DFT results

Calculations on BaSrZnAs2 (No. 36) with DFT-HSE06 yield a calculated least direct gap of 1.14 eV and a calculated band gap with spin-orbit coupling of 1.10 eV.

With DFT-HSE06, we obtain for Ba2ThPuO6 (No. 87) a calculated least direct gap of 3.72 eV.

With GW (G0W0 from r2SCAN), we obtain for ZrP2S6 (No. 84) a calculated least direct gap of 3.26 eV, a quasiparticle weight at valence top of 0.75, a quasiparticle weight at conduction bottom of 0.76, a calculated band gap with spin-orbit coupling of 2.90 eV and a calculated least direct gap with spin-orbit coupling of 3.25 eV.

With r2SCAN+rVV10, we obtain for Rb2PdICl3 (Amm2) a calculated least direct gap of 1.20 eV and a calculated band gap with spin-orbit coupling of 1.14 eV.

Calculations on SrAlPuO6 (No. 163) with DFT-HSE06 yield a calculated least direct gap of 2.99 eV.

Calculations on Na2Cd2TeO6 (No. 12) with DFT-HSE06 yield a calculated least direct gap of 3.09 eV.

Calculations on V2O3F (No. 38) with DFT-HSE06 yield a calculated least direct gap of 2.05 eV.

Calculations on Ag2U3S8 (No. 12) with DFT-HSE06 yield a calculated least direct gap of 0.42 eV.

Calculations on chalcopyrite LiGaTe2 (I-42d) with HSE06+D3 yield a calculated least direct gap of 2.84 eV, a calculated band gap with spin-orbit coupling of 2.16 eV, a density of 4.94 g/cm³ and an energy above competing phases of -11 meV/atom. Experimentally, it has a band gap of 2.41 eV (chalcopyrite, single crystal, 298 K) and a band gap of 2.41 eV.

With DFT-HSE06, we obtain for Ca5(PO4)3F (P63/m) a calculated least direct gap of 7.53 eV and a calculated band gap with spin-orbit coupling of 7.48 eV.

With DFT-HSE06, we obtain for NaBeScTe3 (No. 63) a calculated least direct gap of 1.66 eV, a calculated band gap with spin-orbit coupling of 1.25 eV and a calculated least direct gap with spin-orbit coupling of 1.33 eV.

With DFT-HSE06, we obtain for Li3Sr2IrO6 (P-1) a calculated least direct gap of 1.92 eV.

Calculations on AgInTeS (No. 9) with DFT-HSE06 yield a calculated least direct gap of 1.15 eV, a calculated band gap with spin-orbit coupling of 1.07 eV and a calculated least direct gap with spin-orbit coupling of 1.07 eV.

Calculations on BaHg3Fe2Os2O12 (No. 201) with DFT-HSE06 yield a calculated least direct gap of 1.86 eV.

With DFT-HSE06, we obtain for NaCrSi2O6 (No. 15) a calculated least direct gap of 4.98 eV.

Calculations on Ba2CuUO6 (No. 87) with DFT-HSE06 yield a calculated least direct gap of 3.16 eV and a calculated band gap with spin-orbit coupling of 3.04 eV.

With revPBE+D3, we obtain for NaCeP2Se6 (No. 14) a calculated least direct gap of 0.28 eV.

With DFT-HSE06, we obtain for potassium dithioferrate (KFeS2) (No. 15) a calculated least direct gap of 2.63 eV.

With r2SCAN+U+rVV10, we obtain for K2MnCl4 (P21/c) a calculated least direct gap of 4.62 eV.

With DFT-HSE06, we obtain for K2Y(CO3)(PO4) (No. 11) a calculated least direct gap of 6.32 eV and a calculated band gap with spin-orbit coupling of 6.27 eV.

With DFT-HSE06, we obtain for CaMg2Ga2N4 (No. 8) a calculated least direct gap of 2.87 eV and a calculated band gap with spin-orbit coupling of 2.87 eV.

Calculations on Sr2MnBr6 (No. 14) with DFT-HSE06 yield a calculated least direct gap of 4.81 eV.

With DFT-HSE06, we obtain for Ba2SrReO6 (No. 148) a calculated least direct gap of 1.41 eV.

Calculations on TlAgBeF4 (No. 11) with DFT-HSE06 yield a calculated least direct gap of 4.36 eV, a calculated band gap with spin-orbit coupling of 4.20 eV and a calculated least direct gap with spin-orbit coupling of 4.29 eV.